Terbium (Tb)
Electron affinity: 0.13 eV

Ytterbium (Yb)
Electron affinity: no stable anion